| crystal | symmetry | observed | functional | result |
|---|---|---|---|---|
| β-mercury(II) sulfide | F-43m, cubic | volume 25.05 Å³/atom (diffraction) | r2SCAN | volume 26.2 Å³/atom |
| SrMgSi | Pnma | - | PBE | density 3.04 g/cm³; energy above competing phases 8 meV/atom; cohesive energy 2.96 eV/atom; states at Fermi level 0.02 per eV per atom |